{"formula": "AgAl2GaSc4", "sg": "R-3m", "case": "(10-11) face, Sc termination above Al, Sc and Ga", "xc": "DFT (r2SCAN)", "electron work function [eV]": 3.36}
{"formula": "CY2", "sg": "P-3m1", "case": "(11-20) face, 7.1 Å slab", "experiment": "CY2 (R-3m): work function = 2.9 eV (polycrystal, photoelectron spectroscopy)", "xc": "r2SCAN+SOC", "electron work function [eV]": 2.78}
{"formula": "ScNbSi", "sg": "P4/nmm", "case": "(100) surface, 9.6 Å film", "xc": "hybrid DFT (HSE06)", "electron work function [eV]": 3.82}
{"formula": "Sr3Hg2", "sg": "P4/mbm", "case": "(211) surface", "xc": "DFT (r2SCAN)", "electron work function [eV]": 2.76}
{"formula": "AsGeLa4Se2", "sg": "P2/m", "case": "(001) face, half a layer of La termination above GeSe, 2 La and AsSe", "xc": "r2SCAN+rVV10", "electron work function [eV]": 1.71}
{"formula": "PtRuY2", "sg": "P4/mmm", "case": "(100) face, half a layer of RuPt termination above 2 Y", "xc": "DFT (r2SCAN)", "electron work function [eV]": 4.10}
{"formula": "NTi2Zn", "case": "(10-10)-oriented slab, thickness ≈ 13 Å, Hf substituted for the outermost Ti", "xc": "DFT (PBEsol)", "electron work function [eV]": 3.88}
{"formula": "Co3Ga2", "sg": "R-3m", "case": "(02-21) surface", "xc": "DFT (r2SCAN)", "electron work function [eV]": 4.65}
{"formula": "C3Ti3V", "sg": "Cmcm", "case": "(001) face, C3Ti3V termination above C3Ti3V", "xc": "DFT (r2SCAN)", "electron work function [eV]": 4.00}
{"formula": "Li2Ca", "sg": "Fd-3m", "case": "(111) surface, ending in Ca over Li", "xc": "DFT (r2SCAN)", "electron work function [eV]": 2.95}
{"formula": "Rh2Ru", "sg": "I4/mmm", "case": "(103) face", "xc": "DFT (r2SCAN)", "electron work function [eV]": 5.07}
{"formula": "NiPTa4", "sg": "P4/mcc", "case": "(101) face, 2 Ta termination above NiP", "xc": "DFT (r2SCAN)", "electron work function [eV]": 4.19}